Simulation summary

At the DFT-LDA level, Zr2Ti4NbN7 (R-3m) shows a volume of 10.0 Å³/atom.
At the GGA-PBE level, zinc-blende beryllium sulphide shows a volume of 14.6 Å³/atom.
At the r2SCAN meta-GGA level, Na$_{3}$Sn$_{2}$NbN$_{4}$ (P-3m1, no. 164) shows a volume of 14.9 Å³/atom.
According to GGA-PBEsol, MgAl2O4 spinel (Fd-3m) (-1.5% biaxial strain in the (001) plane) has a volume of 9.4 Å³/atom. In the lab, unstrained MgAl2O4 (Fd-3m) shows a volume of 9.45 Å³/atom (diffraction).
According to BLYP, CaGe (Cmcm, no. 63) has a volume of 26.2 Å³/atom.
According to rSCAN, LaAg (Pm-3m, no. 221) has a volume of 27.8 Å³/atom. Experiment gives LaAg (Pm-3m) a volume of 26.58 Å³/atom (diffraction).
At the r2SCAN meta-GGA level, barium hydroxide (Pnma, no. 62) shows a volume of 14.0 Å³/atom. Experimentally, Ba(OH)2 (P21/c) has a volume of 12.65 Å³/atom (50 K, diffraction).
At the DFT-LDA level, 2H-SnS2 (P-3m1) shows a volume of 21.7 Å³/atom.
At the GGA-PBEsol level, HfScCo4Si4 (Cmmm) shows a volume of 13.1 Å³/atom.
According to PET-OMAD-S (machine-learned potential), Ag3Sn (Pm-3m) has a volume of 18.2 Å³/atom. Experiment gives Ag3Sn (Pmmn) a volume of 18.49 Å³/atom (diffraction).
According to r2SCAN meta-GGA, HfZrC$_{2}$ (P-6m2, no. 187) has a volume of 15.1 Å³/atom.
According to GGA-PBE, LiPt (P2$_{1}$3, no. 198) has a volume of 13.6 Å³/atom. In experiments on LiPt (P-6m2), the volume is 13.62 Å³/atom (diffraction).
At the r2SCAN meta-GGA level, YAu3F6 (P-31m) shows a volume of 17.4 Å³/atom.
At the r2SCAN+U level, Sr$_{2}$CoGaO$_{5}$ (Pbam, no. 55) shows a volume of 12.5 Å³/atom.
At the r2SCAN meta-GGA level, hafnium titanate (I-4m2, no. 119) shows a volume of 12.7 Å³/atom.
According to r2SCAN meta-GGA, Li$_{3}$Mg$_{2}$OsO$_{6}$ (Fddd, no. 70) has a volume of 9.0 Å³/atom.
According to r2SCAN meta-GGA, Ba$_{2}$AuCl$_{2}$F$_{3}$ (Cmme, no. 67) has a volume of 23.3 Å³/atom.
At the r2SCAN meta-GGA level, HoBi$_{2}$RhO$_{6}$ (R3, no. 146) shows a volume of 14.1 Å³/atom.
According to GGA-PBEsol, KNa$_{3}$Mg$_{4}$Sb$_{4}$ (I4mm, no. 107) has a volume of 28.2 Å³/atom.
According to r2SCAN+rVV10, KAg5Se (P-3) has a volume of 22.6 Å³/atom.
At the r2SCAN meta-GGA level, Cu$_{5}$Te$_{2}$Br (P2$_{1}$2$_{1}$2$_{1}$, no. 19) shows a volume of 19.3 Å³/atom.
According to PET-OMat-S (machine-learned potential), antifluorite potassium sulphide ([111] axis strained uniaxially by +2%) has a volume of 35.0 Å³/atom. When unstrained K2S (Fm-3m) is measured, the volume is 33.65 Å³/atom (diffraction).
At the PET-OMAD-S (machine-learned potential) level, half-Heusler YNiSb (ε$_{biax}$ = +1.2% in the (001) plane) shows a volume of 20.9 Å³/atom. In experiments on unstrained YNiSb (F-43m), the volume is 20.96 Å³/atom (diffraction).
According to r2SCAN+rVV10, KNbB$_{2}$O$_{6}$ (Cc, no. 9) has a volume of 12.8 Å³/atom.
At the r2SCAN meta-GGA level, AlB2-type magnesium diboride (P6/mmm, no. 191) (at 5 gigapascals) shows a volume of 9.3 Å³/atom. Experiment gives MgB2 (P6/mmm) at ambient pressure a volume of 9.68 Å³/atom (diffraction).
At the r2SCANh level, AgHS (P4$_{1}$, no. 76) shows a volume of 18.7 Å³/atom.
According to r2SCANh, BaPbSe$_{2}$ (R-3m, no. 166) has a volume of 33.0 Å³/atom.
At the AM05 level, cubic rhenium trioxide (ε$_{biax}$ = -3% in the (111) plane) shows a volume of 12.8 Å³/atom. As measured, unstrained ReO3 (Pm-3m) has a volume of 13.02 Å³/atom (diffraction).
According to GFN1-xTB (tight binding), Ga$_{3}$AlP$_{4}$ (P-43m, no. 215) has a volume of 22.2 Å³/atom.
At the r2SCAN+U level, Li3Cr2VO6 (C2/m) shows a volume of 8.8 Å³/atom.
According to r2SCAN+rVV10, HgICl (I2$_{1}$2$_{1}$2$_{1}$, no. 24) has a volume of 34.2 Å³/atom.
At the r2SCAN meta-GGA level, YAsS (P4/nmm, no. 129) shows a volume of 20.7 Å³/atom.